{"compound": "Sn4Ni8MgSr", "space_group": "No. 97", "method": "r²SCAN", "interband ε2 (0.5 eV)": 76, "interband ε2 (0.75 eV)": 41, "interband ε2 (1 eV)": 35, "interband ε2 (1.25 eV)": 23, "interband ε2 (1.5 eV)": 17, "interband ε2 (2 eV)": 11}
{"compound": "V2B2C", "space_group": "No. 166", "method": "GGA-PBEsol", "bulk modulus [GPa]": 300}
{"compound": "I-42d magnesium germanium arsenide (100)/F-43m aluminum phosphide (110)", "method": "r2SCAN+rVV10", "work of separation [J/m²]": 1.03, "shortest distance across [Å]": 2.33, "interface dipole [eV]": -1.14}
{"compound": "Pd7Sc", "space_group": "No. 225", "method": "r²SCAN", "bulk modulus [GPa]": 173}
{"compound": "ScCaS2F (111) surface", "space_group": "No. 129", "system": "Ca-terminated, with S beneath, from the bulk band edges", "method": "r²SCAN", "surface ionization energy [eV]": 5.3}
{"compound": "Ti2Be2C3", "space_group": "P-3m1", "method": "phonons alone in r2SCAN, at 300 K", "mean free path of electrons at 300 K in r2SCAN [nm]": 23.8}
{"compound": "Y5MgZn6", "space_group": "Immm", "method": "r²SCAN", "mean interband ε2 from 800 to 2500 nm": 29}
{"compound": "Bi3Ba4LiO12", "space_group": "No. 229", "system": "-1% [111] uniaxial strain", "method": "B3PW91", "calculated smallest direct gap [eV]": 2.400}
{"compound": "CdHg2Se2S", "space_group": "No. 36", "system": "electrons", "method": "HSE06 + SOC", "Seebeck coefficient at 300 K (doping 1e+18 per cm³) [μV/K]": -151, "Seebeck coefficient at 300 K (doping 1e+19 per cm³) [μV/K]": -48}
{"compound": "Sb2AsS2", "space_group": "No. 12", "method": "BEEF-vdW", "density of states within about 0.4 eV of the Fermi level [states/eV per atom]": 0.035}
{"compound": "As2Se3", "space_group": "No. 5", "lab value": "As2Se3 (P21/c): volume = 25.62 Å³/atom (diffraction)", "method": "HSE06+D3", "volume [Å³/atom]": 24}
{"compound": "Na2SHI", "space_group": "No. 11", "method": "HSE", "calculated least direct gap [eV]": 4.53, "calculated band gap with spin-orbit coupling [eV]": 4.23, "calculated least direct gap with spin-orbit coupling [eV]": 4.23}
{"compound": "CdPb2S3 (100) surface", "space_group": "No. 44", "system": "10.6 Å thick layer", "method": "HISS", "calculated band gap [eV]": 0.9}
{"compound": "Mn4Ti5Mg", "space_group": "No. 123", "method": "r²SCAN", "mean Bader charge (Ti) [e]": 0.96, "mean Bader charge (Mn) [e]": -1.35}
{"compound": "δ-TiH2", "space_group": "Fm-3m", "system": "+2% uniaxial strain along [110], other dimensions held", "method": "r²SCAN", "density of states within about 0.2 eV of the Fermi level [states/eV per atom]": 0.534, "mean Fermi velocity [10⁵ m/s]": 1.985, "energy relative to the unstrained cell [meV/atom]": 0.446, "uniaxial stress, positive in tension [GPa]": 2.074}
{"compound": "SrSbAs", "space_group": "P21/m", "method": "r2SCAN+rVV10", "colour CIELAB (L*)": 77, "colour CIELAB (a*)": -1, "colour CIELAB (b*)": 8, "colour CIELAB (C*)": 8}
{"compound": "Ir2MgGe2", "space_group": "No. 59", "method": "PET-MAD-S 1.6 (machine-learned potential)", "bulk modulus [GPa]": 134}
{"compound": "Mo3Zr", "space_group": "No. 225", "system": "same cell size and shape as TiMo3", "method": "SCAN", "density of states within about 0.2 eV of the Fermi level [states/eV per atom]": 0.712, "mean Fermi velocity [10⁵ m/s]": 6.854}
{"compound": "VB", "space_group": "No. 62", "lab value": "VB (Cmcm): formation enthalpy = -138.49 kJ/mol (298 K)", "method": "MS1", "remark": "doubtful: it includes the strain energy of another functional's geometry", "formation energy [eV/atom]": -0.8}
{"compound": "cubic SrF2", "space_group": "No. 225", "lab value": "shear modulus = 34.6 GPa (300 K, Hill average of single-crystal elastic constants), Young's modulus = 89 GPa, Poisson's ratio = 0.29 (cubic, polycrystal, 293 K), C11 = 124 GPa, C12 = 44.6 GPa (at room temperature, on a single crystal)", "method": "PBE+D3", "isotropic shear modulus [GPa]": 32.7, "isotropic Young's modulus [GPa]": 84.5, "isotropic Poisson's ratio": 0.293, "elastic constant C11 [GPa]": 119, "elastic constant C12 [GPa]": 42.3, "elastic constant C13 [GPa]": 42.3}
{"compound": "C16H10N4O4PbS2", "space_group": "No. 13", "method": "r2SCAN+rVV10", "volume [Å³/atom]": 11}
{"compound": "pyrochlore Bi2Sn2O7", "space_group": "Fd-3m", "method": "r²SCAN", "onset of strong absorption (10 per μm) [eV]": 4.005, "reflectance at 589 nm [%]": 17.20, "refractive index at 589 nm": 2.417, "extinction coefficient at 589 nm": 0.000, "refractive index at 193 nm": 2.073, "extinction coefficient at 193 nm": 2.015}
{"compound": "C4Cl6Ge2O4Ru", "space_group": "No. 14", "system": "pressurized to 1 GPa", "lab value": "C4Cl6Ge2O4Ru (P21/c): b = 10.025 Å (X-ray diffraction, on the paper's own axes)", "method": "HSE06+D3", "lattice constant a [Å]": 8.209, "lattice constant b [Å]": 9.909, "lattice constant c [Å]": 11.37, "density [g/cm³]": 2.671, "mean distance to the nearest neighbour [Å]": 1.663, "shortest distance from O to its first shell of neighbours [Å]": 1.131}
{"compound": "Li12AgPa3Se16", "space_group": "C2", "method": "HSE", "calculated band gap [eV]": 0.6}